Computed values

At the r²SCAN level, rhombohedral KBe2BO3Br2 (space group R32) shows a volume of 17.9 Å³ per atom. According to r²SCAN, rhombohedral Ti2Cr3Mn (space group R-3m) has a volume of 13.1 Å³ per atom. According to r²SCAN+rVV10, NiPtAl2 (space group P4/mmm) (-1.6% uniaxial strain along [001]) has a volume of 13.1 Å³ per atom. At the r²SCAN level, hexagonal CoPd5 (space group P-62m) (remark: doubtful: the run may have ended in a false, metastable or unconverged electronic or spin state) shows a volume of 14.5 Å³ per atom. According to r²SCAN, tetragonal Zr3Pd4Bi2As2 (space group I-42m) has a volume of 22.2 Å³ per atom. According to r²SCAN, orthorhombic BaSrBiNbO6 (space group P222) has a volume of 15.4 Å³ per atom. At the r²SCAN level, rhombohedral Cs2U3RuO12 (space group R-3m) shows a volume of 18.0 Å³ per atom. At the r²SCAN level, Ca3Ag3As2Sb (space group P-62m) shows a volume of 22.5 Å³ per atom. At the LDA level, tetragonal AlIn3Te4 (space group I422) shows a volume of 29.0 Å³ per atom. At the r²SCAN level, high-temperature clinoenstatite (MgSiO3) (space group C2/c) shows a volume of 10.8 Å³ per atom. When MgSiO3 (Pbca) is measured, the volume is 10.41 Å³/atom (diffraction). At the SevenNet-0 (machine-learned potential) level, ThCr2Si2-type SmCo2P2 (under uniaxial strain of -0.8% in the [001] direction) shows a volume of 14.4 Å³ per atom. According to r²SCAN+U, orthorhombic Lu3Ti4O12 (space group Pnma) has a volume of 11.2 Å³ per atom. At the rVV10 level, trigonal ZrWSSe3 (space group P3m1) shows a volume of 22.8 Å³ per atom. At the r²SCAN level, monoclinic CaAc2HfO6 (space group P21/c) shows a volume of 15.2 Å³ per atom. According to r²SCAN-L, tetragonal Ag2AuIn (space group P4/mmm) has a volume of 18.9 Å³ per atom. According to r²SCAN+rVV10, orthorhombic AlI3Cl4 (space group Pmn21) has a volume of 35.0 Å³ per atom.